Simulation summary

Calculations on MgSi3 (P21/c, No. 14) with r2SCAN yield a calculated direct band gap of 0.17 eV.

Calculations on free holes in SrGaAsO (P63mc, No. 186) with r²SCAN with spin–orbit coupling yield a Seebeck coefficient (1e+18 cm⁻³ doping, 900 K) of 620 μV/K, a Seebeck coefficient (1e+19 cm⁻³ doping, 900 K) of 424 μV/K, a Seebeck coefficient (1e+20 cm⁻³ doping, 900 K) of 245 μV/K and a Seebeck coefficient (1e+21 cm⁻³ doping, 900 K) of 102 μV/K.

Calculations on TaNbPt2Se6Te2 (P3m1, No. 156) (1/1 SL) with r²SCAN+D3(BJ) yield an enthalpy of formation of -0.6 eV per atom.

Calculations on RbKSrCr2O8 (R3m, No. 160) (ε_biax = +3% in the (0001) plane) with HSE06 yield a volume of 16 Å3/atom.

With r2SCAN, we obtain for YMgCrS4 (Imma, No. 74) (T = 300 K) a frequency below which phonons contribute 50% of κ_L of 47 cm^-1 and a frequency below which phonons contribute 90% of κ_L of 143 cm^-1.

In the lab, YPo (Fm-3m) shows a volume of 30.53 Å³/atom (diffraction). Calculations on YPo (Fm-3m, No. 225) with r2SCAN yield a volume of 32 Å3/atom.

With r2SCAN, we obtain for Ti2Ir6B (P4/mmm, No. 123) an imaginary part of the dielectric constant due to interband transitions at 0.5 eV of 14, an imaginary part of the dielectric constant due to interband transitions at 0.75 eV of 18, an imaginary part of the dielectric constant due to interband transitions at 1 eV of 26, an imaginary part of the dielectric constant due to interband transitions at 1.25 eV of 25, an imaginary part of the dielectric constant due to interband transitions at 1.5 eV of 19 and an imaginary part of the dielectric constant due to interband transitions at 2 eV of 35.

With GW (G₀W₀@r²SCAN), we obtain for Mg3Be2O2N2 (R-3m, No. 166) a calculated E_g of 6.3 eV.

Calculations on Ba3AsOCl (P21/m, No. 11) with r²SCAN+rVV10 yield an O quadrupolar coupling constant C_Q (absolute value) of 1.06 MHz, a highest O NQR frequency of 0.287 MHz, a chlorine electric field gradient (V_zz) of -1.67 ×10²¹ V/m², an asymmetry parameter η of the Cl EFG tensor of 0.89, a Cl quadrupolar coupling constant C_Q (absolute value) of 3.29 MHz and a highest Cl NQR frequency of 1.85 MHz.

With r2SCAN, we obtain for Er2ReC2 (Pnma, No. 62) an Er 5d contribution to N(E_F) in states per eV per Er atom of 0.41, a Re 5d contribution to N(E_F) in states per eV per Re atom of 0.44 and a C 2p contribution to N(E_F) in states per eV per C atom of 0.13.

With HSE06, we obtain for Na2LiCdBr5 (Cmc21, No. 36) a calculated E_g of 4.1 eV.

With r2SCAN, we obtain for V2NiAl (P4/mmm, No. 123) a V 3d contribution to N(E_F) in states per eV per V atom of 1.31, a Ni 3d contribution to N(E_F) in states per eV per Ni atom of 0.92 and an Al 3p contribution to N(E_F) in states per eV per Al atom of 0.19.

Calculations on ThPtGa (P-62m, No. 189) with r2SCAN yield a ħω_max of 23 meV.

Calculations on CsIrS2 (P63/mmc, No. 194) with r2SCAN yield a volume of 22 Å3/atom.

Calculations on KAlBr6 (P1, No. 1) with r²SCAN+rVV10 shifted to the HSE06 gap yield a zero-frequency electronic refractive index of 1.86, an electronic part of the relative permittivity (ε_el) of 3.45, a real part of the complex refractive index at 589 nm of 1.94, a Δn (long-wavelength limit) of 0.489, a birefringence at a wavelength of 589 nm of 0.634 and a direct absorption onset at α = 1 μm⁻¹ of 3.42 eV.

Calculations on a H interstitial defect (H_i) in Ga3AlN4 (P-43m, No. 215) with HSE06 yield an ε(1+/1-) − E_v of 2.87 eV and an E_c − ε(1+/1-) of 0.76 eV.

With r2SCAN, we obtain for Na3PdAs3 (C2/m) an imaginary part of the dielectric constant due to interband transitions at 3 eV of 7.0 and an imaginary part of the dielectric constant due to interband transitions at 5 eV of 6.3.

With r²SCAN+rVV10, we obtain for Fr2U2S5 (Cmce) a largest spin magnetic moment in an atom-centered sphere of 1.87 μ_B.

Calculations on CuZnAl (Imm2) with r2SCAN yield an unscreened Drude plasma frequency ħω_p of 7.52 eV, a minimum unscreened ħω_p over polarizations of 4.56 eV, a lowest plasmon energy of 15.81 eV, a −Re(ε)/Im(ε) at a wavelength of 633 nm of 0.84, a solar absorptance of an opaque sample of 23 % and a visible light transmittance of a 10 nm film of 17 %.

With MACE-MPA-0 (machine-learned potential), we obtain for TiIrRh (P2/m, No. 10) (1/1 SL) a bulk modulus B_0 of 237 GPa.

Calculations on CaMgSe2 (R-3m, No. 166) (T = 600 K) with r2SCAN yield a median mean free path of heat-carrying phonons of 6.5 nm, a thermal-conductivity-weighted median phonon group velocity of 2.6 km/s and a median τ_ph (heat carriers) of 2.9 ps.

Calculations on the Zr5MnSb2(101) surface (I4/mcm, No. 140) (12.2 Å thick) with PBEsol yield an E_vac − E_F of 3.6 eV.

Calculations on Ga7AlS8 (P3m1) with r²SCAN+D3(BJ) yield a ρ of 3.716 g/cm3, a mean nearest-neighbour distance of 2.323 Å, a length of lattice vector a of 3.576 Å, a unit-cell edge length c of 31.13 Å and a ⟨d⟩ from the S site to its 3 NNs of 2.323 Å.

With PET-MAD-S 1.6 (machine-learned potential), we obtain for In3AlGa2N3Sb3 (P31m, No. 157) a volume of 22 Å3/atom.